Electron affinity
- Al: 42 kJ/mol
- Cr: 65 kJ/mol
- Pd: 54 kJ/mol
- Cu: 119 kJ/mol
- Os: 104 kJ/mol
- K: 48 kJ/mol
- Se: 195 kJ/mol
- Li: 60 kJ/mol
- Bi: 91 kJ/mol
- Ar: no stable anion